Simulation summary

* Mg2SnGeN4 (Pmn21): HSE06 hybrid DFT calculated minimum vertical gap between the valence and conduction bands 2.78 eV, mass density 4.85 g/cm³, energy above the lowest-energy combination of other phases 19 meV per atom
* K3PaNp2O9 (P-3m1): HSE06 hybrid DFT calculated minimum vertical gap between the valence and conduction bands 2.99 eV
* Yb2RuH6 (Fm-3m): HSE06 hybrid DFT calculated minimum vertical gap between the valence and conduction bands 1.65 eV, calculated fundamental gap including spin–orbit effects 1.07 eV, calculated smallest direct gap including spin–orbit coupling (SOC) 1.07 eV
* AgAlMo2O8 (C2/c): r2SCAN meta-GGA calculated minimum vertical gap between the valence and conduction bands 3.17 eV
* Na3Ba2EuBiSb2 (Amm2): HSE06 hybrid DFT calculated minimum vertical gap between the valence and conduction bands 1.18 eV
* orthorhombic perovskite YbCrO3: HSE06 hybrid DFT calculated minimum vertical gap between the valence and conduction bands 3.58 eV
* beta-HgS (F-43m): HSE06+D3 calculated minimum vertical gap between the valence and conduction bands 0.43 eV, calculated fundamental gap including spin–orbit effects 0.38 eV, mass density 7.75 g/cm³, energy above the lowest-energy combination of other phases 9 meV per atom [expt.: density = 7.73 g/cm³ (β (black), powder); HgS (F-43m): optical gap = 0.54 eV (film, absorption edge from transmission and reflection)]
* CsTl2InCl4 (P2/m): r2SCAN+rVV10 calculated minimum vertical gap between the valence and conduction bands 2.52 eV, calculated fundamental gap including spin–orbit effects 2.36 eV
* Mg2SeS (Pmma): r2SCAN meta-GGA calculated minimum vertical gap between the valence and conduction bands 3.12 eV
* AgCu2SiF8 (P-1): HSE06 hybrid DFT calculated minimum vertical gap between the valence and conduction bands 0.69 eV
* C9H11ClN6O2 (P2_1): r2SCAN+rVV10 calculated minimum vertical gap between the valence and conduction bands 2.68 eV
* Rb3Na(TeO3)2 (P-3m1): HSE06 hybrid DFT calculated minimum vertical gap between the valence and conduction bands 4.71 eV, calculated fundamental gap including spin–orbit effects 4.53 eV, calculated smallest direct gap including spin–orbit coupling (SOC) 4.71 eV
* AgH4Te (C2/m): HSE06 hybrid DFT calculated minimum vertical gap between the valence and conduction bands 1.23 eV, calculated fundamental gap including spin–orbit effects 0.76 eV, calculated smallest direct gap including spin–orbit coupling (SOC) 1.15 eV
* Sc3VO6 (Ia-3): HSE06 hybrid DFT calculated minimum vertical gap between the valence and conduction bands 3.17 eV
* Ni3OF5 (Pm): r2SCAN+U calculated minimum vertical gap between the valence and conduction bands 0.94 eV
* rhombohedral LaAlO3: MS2 calculated minimum vertical gap between the valence and conduction bands 4.27 eV [expt.: band gap = 5.6 eV (perovskite)]